Calculated properties

DFT (r2SCAN) gives hexagonal Hf2Mn3Ge in P63/mmc a sizes of spin moments (with spin-orbit coupling, Hf) of 0.34 μB and a sizes of spin moments (with spin-orbit coupling, Mn) of 3.13 μB.
hybrid DFT (HSE06) predicts that a substitutional P impurity paired with a substitutional P impurity in diamond-cubic Ge has a net spin moment (charge +2) of 0 μB, a net spin moment (charge +1) of 1 μB and a net spin moment (charge 0) of 0 μB.
r2SCAN with spin–orbit coupling gives monoclinic Rb3InS3 in C2/m a valence spin splitting of 0.00 meV, a valence spin splitting coefficient α of 0.00 eV Å, a conduction spin splitting of 0.00 meV and a conduction spin splitting coefficient α of 0.00 eV Å.
DFT (r2SCAN) gives rhombohedral BaCm(CO3)2F in R-3m a net moment of 0.00 μB per formula unit.
DFT (r2SCAN) predicts that orthorhombic SrMgGe3 in Cmcm has a reflectance (450 nm) of 47 %, a reflectance (550 nm) of 40 %, a reflectance (633 nm) of 37 % and a reflectance (650 nm) of 36 %.
r2SCAN+rVV10 gives Sr5Bi2OS in P4/mmm an electron density of states mass of 0.34 m_e, an effective density of conduction states at 300 K of 5e+18 per cm³, a distance to the next conduction band of 0.06 eV, a hole mass of 0.30 m_e, a hole density of states mass of 0.80 m_e and an effective density of valence states at 300 K of 1.8e+19 per cm³.
DFT-PBEsol predicts that tetragonal Y3PSbAs in P4/mmm (1 + 1 superlattice) has a volume of 25 Å³ per atom.
Experimentally, unstrained MnPd3 (I4/mmm) has a volume of 14.83 Å³/atom (diffraction). DFT (r2SCAN) gives D023 MnPd3 in I4/mmm (-4.5% biaxial strain in the (001) plane) a volume of 14 Å³ per atom.
r2SCAN+U+rVV10 gives triclinic K2InVBr6 in P-1 a mean electron effective mass of 1.70 electron masses.
hybrid DFT (HSE06) gives orthorhombic Rb2CoO3 in Cmce a sizes of the largest moments within atomic spheres (Co) of 2.97 μB and a sizes of the largest moments within atomic spheres (O) of 0.49 μB.
HISS gives trigonal Lu3Sb2S in P-3m1 a volume of 25 Å³ per atom.
DFT (r2SCAN) predicts that FeRhIrPt in Pmmm has a plasma frequency of 4.96 eV, a rms Fermi velocity of 4.38 ×10⁵ m/s, a resistivity times mean free path of 9.66 ×10⁻¹⁶ Ω m², a lowest plasma frequency of 4.78 eV, a highest plasma frequency of 5.08 eV and a resistivity times mean free path along best axis of 8.68 ×10⁻¹⁶ Ω m².
DFT (r2SCAN) predicts that orthorhombic Ca2MnAs2 in Ibam has an isochoric specific heat at 298 K of 0.415 J/(g K).
hybrid DFT (HSE06) gives Na2CdBr2Cl2 in Cmmm a computed least direct gap of 4.43 eV and a computed band gap with spin-orbit coupling of 4.35 eV.
DFT (r2SCAN) gives rhombohedral Ba3ScRhO6 in R-3c a rms displacement at 298 K (O, c) of 0.079 Å and a rms displacement at 298 K (O, perpendicular to c) of 0.085 Å.
DFT (r2SCAN) predicts that trigonal La3In2Ga in P-3m1 has an absorption of a small sphere in water (400 to 700 nm) of 18 μm²/μm³ and an absorption of a small sphere in water (700 to 1350 nm) of 3.7 μm²/μm³.